First-principles data

| formula | symmetry | method | result | observed |
|---|---|---|---|---|
| tetragonal Y2Pt2In | P4/mbm, No. 127 | PBEsol + SOC | plasma frequency ω_p 3.8 eV; rms Fermi velocity √⟨v_F²⟩ 0.40 ×10⁶ m/s; electron–phonon coupling-weighted log-average phonon energy ħω_log 9.7 meV; Allen–Dynes root-mean-square phonon frequency ω_2 12 meV; electron-phonon coupling constant λ times mean square phonon energy 88 meV²; phonon energy at which the cumulative electron-phonon coupling λ(ω) reaches half its total 9.3 meV | - |
| rhombohedral LaY2Cu2Al7 | R-3m, No. 166 | DFT (r2SCAN) | ω_p (E ∥ a) 4.0 eV; ħω_p,c 3.4 eV | - |
| ScPt5Si | P4/mmm | PBEsol + SOC | plasma frequency ω_p 4.0 eV; rms Fermi velocity √⟨v_F²⟩ 0.47 ×10⁶ m/s; electron–phonon coupling-weighted log-average phonon energy ħω_log 14 meV; Allen–Dynes root-mean-square phonon frequency ω_2 19 meV; electron-phonon coupling constant λ times mean square phonon energy 68 meV²; phonon energy at which the cumulative electron-phonon coupling λ(ω) reaches half its total 13 meV | - |
| L12 Cu3Ag | - | DFT (r2SCAN) | plasma frequency ω_p 8.5 eV; rms Fermi velocity √⟨v_F²⟩ 1.14 ×10⁶ m/s; electron–phonon coupling-weighted log-average phonon energy ħω_log 15 meV; Allen–Dynes root-mean-square phonon frequency ω_2 17 meV; electron-phonon coupling constant λ times mean square phonon energy 46 meV²; phonon energy at which the cumulative electron-phonon coupling λ(ω) reaches half its total 15 meV | - |
| hexagonal MoRu3 | P-6m2, No. 187 | DFT (r2SCAN) | ω_p (E ∥ a) 7.4 eV; ħω_p,c 6.5 eV | - |
| TiAl2 | I41/amd | DFT (r2SCAN) | plasma frequency ω_p 3.4 eV; rms Fermi velocity √⟨v_F²⟩ 0.47 ×10⁶ m/s; N(E_F) for both spins 0.31 per eV per atom; electron-phonon coupling parameter λ_ep 0.17; transport electron-phonon coupling constant 0.18; phonon energy at 50% of the integrated transport EPC strength λ_tr 28 meV | - |
| rhombohedral YNi3Al9 | R32, No. 155 | DFT (r2SCAN) | ω_p (E ∥ a) 3.5 eV; ħω_p,c 3.2 eV | - |
| cubic CeRh3 | Pm-3m, No. 221 | DFT (r2SCAN) | plasma frequency ω_p 5.5 eV; rms Fermi velocity √⟨v_F²⟩ 0.49 ×10⁶ m/s; electron–phonon coupling-weighted log-average phonon energy ħω_log 14 meV; Allen–Dynes root-mean-square phonon frequency ω_2 16 meV; electron-phonon coupling constant λ times mean square phonon energy 78 meV²; phonon energy at which the cumulative electron-phonon coupling λ(ω) reaches half its total 15 meV | - |
| 1T-RhTe2 | P-3m1, No. 164 | DFT (r2SCAN) | plasma frequency ω_p 5.0 eV; rms Fermi velocity √⟨v_F²⟩ 0.64 ×10⁶ m/s; electron–phonon coupling-weighted log-average phonon energy ħω_log 8.5 meV; Allen–Dynes root-mean-square phonon frequency ω_2 12 meV; electron-phonon coupling constant λ times mean square phonon energy 130 meV²; phonon energy at which the cumulative electron-phonon coupling λ(ω) reaches half its total 8.1 meV | - |
| delafossite CoPdO2 | R-3m | DFT (r2SCAN) | plasma frequency ω_p 3.8 eV; rms Fermi velocity √⟨v_F²⟩ 0.67 ×10⁶ m/s; electron–phonon coupling-weighted log-average phonon energy ħω_log 21 meV; Allen–Dynes root-mean-square phonon frequency ω_2 29 meV; electron-phonon coupling constant λ times mean square phonon energy 52 meV²; phonon energy at which the cumulative electron-phonon coupling λ(ω) reaches half its total 18 meV | plasma energy 0.285 eV (along c, at room temperature, from a fit to reflectance spectra, on a single crystal) |
| orthorhombic Sc4S3 | Cmmm, No. 65 | DFT (r2SCAN) | plasma frequency ω_p 2.9 eV; rms Fermi velocity √⟨v_F²⟩ 0.35 ×10⁶ m/s; N(E_F) for both spins 0.50 per eV per atom; electron-phonon coupling parameter λ_ep 0.36; transport electron-phonon coupling constant 0.40; phonon energy at 50% of the integrated transport EPC strength λ_tr 21 meV | - |
| Sc3P2Te | P63/mmc | DFT (r2SCAN) | plasma frequency ω_p 3.0 eV; rms Fermi velocity √⟨v_F²⟩ 0.52 ×10⁶ m/s; electron–phonon coupling-weighted log-average phonon energy ħω_log 26 meV; Allen–Dynes root-mean-square phonon frequency ω_2 29 meV; electron-phonon coupling constant λ times mean square phonon energy 110 meV²; phonon energy at which the cumulative electron-phonon coupling λ(ω) reaches half its total 27 meV | - |
| antiperovskite Lu3InN | - | DFT (r2SCAN) | plasma frequency ω_p 3.4 eV; rms Fermi velocity √⟨v_F²⟩ 0.49 ×10⁶ m/s; electron–phonon coupling-weighted log-average phonon energy ħω_log 17 meV; Allen–Dynes root-mean-square phonon frequency ω_2 26 meV; electron-phonon coupling constant λ times mean square phonon energy 150 meV²; phonon energy at which the cumulative electron-phonon coupling λ(ω) reaches half its total 15 meV | - |
| orthorhombic LaPdAg2 | Cmcm, No. 63 | DFT (r2SCAN) | ω_p (E ∥ a) 4.1 eV; plasma energy ħω_p in the b direction 2.4 eV; ħω_p,c 4.2 eV | - |
| Hf2InC MAX phase | P6_3/mmc, No. 194 | PBEsol + SOC | plasma frequency ω_p 4.0 eV; rms Fermi velocity √⟨v_F²⟩ 0.65 ×10⁶ m/s; N(E_F) for both spins 0.25 per eV per atom; electron-phonon coupling parameter λ_ep 0.16; transport electron-phonon coupling constant 0.18; phonon energy at 50% of the integrated transport EPC strength λ_tr 17 meV | - |
| Ti5Ru4Zn | P4/mmm | DFT (r2SCAN) | plasma frequency ω_p 2.7 eV; rms Fermi velocity √⟨v_F²⟩ 0.42 ×10⁶ m/s; electron–phonon coupling-weighted log-average phonon energy ħω_log 25 meV; Allen–Dynes root-mean-square phonon frequency ω_2 28 meV; electron-phonon coupling constant λ times mean square phonon energy 98 meV²; phonon energy at which the cumulative electron-phonon coupling λ(ω) reaches half its total 27 meV | - |
| ErCoC2 | Amm2 | DFT (r2SCAN) | plasma frequency ω_p 2.3 eV; rms Fermi velocity √⟨v_F²⟩ 0.25 ×10⁶ m/s; N(E_F) for both spins 0.36 per eV per atom; electron-phonon coupling parameter λ_ep 0.28; transport electron-phonon coupling constant 0.30; phonon energy at 50% of the integrated transport EPC strength λ_tr 32 meV | - |
| shandite-type Pd3Tl2S2 | - | DFT (r2SCAN) | ω_p (E ∥ a) 2.9 eV; ħω_p,c 2.7 eV | - |
| hexagonal ZrTiSbP | P6_3mc, No. 186 | PBEsol + SOC | plasma frequency ω_p 2.1 eV; rms Fermi velocity √⟨v_F²⟩ 0.34 ×10⁶ m/s; N(E_F) for both spins 0.28 per eV per atom; electron-phonon coupling parameter λ_ep 0.13; transport electron-phonon coupling constant 0.15; phonon energy at 50% of the integrated transport EPC strength λ_tr 26 meV | - |
| hexagonal Pr3TiSb5 | P6_3/mcm, No. 193 | DFT (r2SCAN) | plasma frequency ω_p 3.3 eV; rms Fermi velocity √⟨v_F²⟩ 0.54 ×10⁶ m/s; N(E_F) for both spins 0.38 per eV per atom; electron-phonon coupling parameter λ_ep 0.43; transport electron-phonon coupling constant 0.51; phonon energy at 50% of the integrated transport EPC strength λ_tr 12 meV | - |
| hexagonal HfZr2B6 | P6/mmm, No. 191 | DFT (r2SCAN) | plasma frequency ω_p 4.6 eV; rms Fermi velocity √⟨v_F²⟩ 0.96 ×10⁶ m/s; N(E_F) for both spins 0.09 per eV per atom; electron-phonon coupling parameter λ_ep 0.13; transport electron-phonon coupling constant 0.13; phonon energy at 50% of the integrated transport EPC strength λ_tr 33 meV | - |
| SrAu5 | P6/mmm | PBEsol + SOC | plasma frequency ω_p 5.1 eV; rms Fermi velocity √⟨v_F²⟩ 0.79 ×10⁶ m/s; N(E_F) for both spins 0.33 per eV per atom; electron-phonon coupling parameter λ_ep 0.35; transport electron-phonon coupling constant 0.35; phonon energy at 50% of the integrated transport EPC strength λ_tr 6.4 meV | - |
| Al8C3N4 | R-3m | DFT (r2SCAN) | plasma frequency ω_p 1.9 eV; rms Fermi velocity √⟨v_F²⟩ 0.41 ×10⁶ m/s; electron–phonon coupling-weighted log-average phonon energy ħω_log 43 meV; Allen–Dynes root-mean-square phonon frequency ω_2 58 meV; electron-phonon coupling constant λ times mean square phonon energy 840 meV²; phonon energy at which the cumulative electron-phonon coupling λ(ω) reaches half its total 48 meV | - |